[r2SCAN+rVV10] Al4CuRh (C2/m, #12): V/N = 13.9 A^3/atom
[PBEsol] Ga2TaZr3 (P-3m1, #164): V/N = 18.6 A^3/atom
[HSE06] Cu2GeSTe2 (Imm2, #44): V/N = 24.0 A^3/atom
[PBEsol] wurtzite MgTe (P63mc), -4.5% uniaxial strain along [11-20]: V/N = 32.9 A^3/atom [expt.: unstrained MgTe (P63mc): volume 33.00 Å³/atom (diffraction)]
[r2SCAN+rVV10] Sc2W7 (I4/mmm, #139), non-spin-polarized: V/N = 16.8 A^3/atom
[r2SCAN] BaNaO9P3 (P212121, #19): V/N = 14.1 A^3/atom [expt.: volume 14.02 Å³/atom (diffraction)]
[PBE0] rock-salt VN (Fm-3m): V/N = 9.2 A^3/atom [expt.: volume 8.82 Å³/atom (293 K, diffraction)]
[r2SCAN] CoxNi1−xSi (x = 0.25) (P213, #198), statistically disordered mixed crystal: V/N = 10.9 A^3/atom
[PET-OMat-S (machine-learned potential)] SrLu2HfO6 (R-3), +2% biaxial strain in the (0001) plane: V/N = 15.5 A^3/atom
[PBEsol] As3NaZn4 (R-3m, #166): V/N = 19.8 A^3/atom [expt.: volume 20.61 Å³/atom (200 K, diffraction)]
[PET-OMat-S (machine-learned potential)] Ti4IrAu (P4/mmm): V/N = 16.4 A^3/atom
[r2SCAN] CuGaSe3Ti (Cmcm, #63): V/N = 20.4 A^3/atom
[r2SCAN] Al4Pt2Rh (R-3m, #166): V/N = 15.1 A^3/atom
[PBEsol] AgGaMgS4Zn (I-4, #82): V/N = 20.9 A^3/atom
[HSE06] Al3N7Sc4 (R3m, #160): V/N = 10.0 A^3/atom
[PBEsol] AgGaHg2Te4 (I-42m, #121), -1.5% equibiaxial strain in (001): V/N = 31.8 A^3/atom
[r2SCAN+rVV10] Rb2CeYS4 (P2/m): V/N = 28.3 A^3/atom
[LDA] CdIn2P4Si (I-42m, #121): V/N = 22.7 A^3/atom
[r2SCAN] In5La5Zn2 (C2/m, #12): V/N = 28.3 A^3/atom
[r2SCAN] GaHf2InN2Sc2 (P3m1, #156): V/N = 16.2 A^3/atom
[r2SCAN+U] CrGeNi2O6 (P1, #1): V/N = 9.6 A^3/atom
[r2SCAN] Ag3F12Mg4 (Im-3, #204): V/N = 12.2 A^3/atom
[r2SCAN] AuScZr2 (Immm, #71): V/N = 21.0 A^3/atom
[PBEsol] C2MoTa2W (Pm, #6): V/N = 12.9 A^3/atom
[r2SCAN+rVV10] AsSc3Te3 (P21/m, #11): V/N = 26.6 A^3/atom
[r2SCAN+rVV10] BeCsTe3Y (Cmcm, #63): V/N = 34.6 A^3/atom
[r2SCAN] Ga2GeMgO6 (P2/c, #13): V/N = 10.7 A^3/atom
[r2SCAN] LaNO2Ti (I212121, #24): V/N = 12.3 A^3/atom
[PBEsol] Fe4IrRhSi2 (P-4m2, #115): V/N = 11.8 A^3/atom
[r2SCAN] hcp Ca: V/N = 43.5 A^3/atom [expt.: Ca (Fm-3m): volume 43.93 Å³/atom (298 K, diffraction)]
[r2SCAN] Cl4Cs2F2Ge (I4/mmm, #139), at 2 GPa: V/N = 25.2 A^3/atom
[r2SCAN+rVV10] Ca3Sb4 (Cmcm): V/N = 29.3 A^3/atom